Measured properties

Q: What cell volume V has been measured for CaS (face-centred cubic, Fm-3m, Z = 4)?
A: 183.8 Å³, or 22.98 Å³ per atom.

Task: give the experimental result for HfPd2Al (Fm-3m, Z = 4, polycrystal, powder X-ray diffraction).
Answer: cell volume V 258.8 Å³, or 16.18 Å³ per atom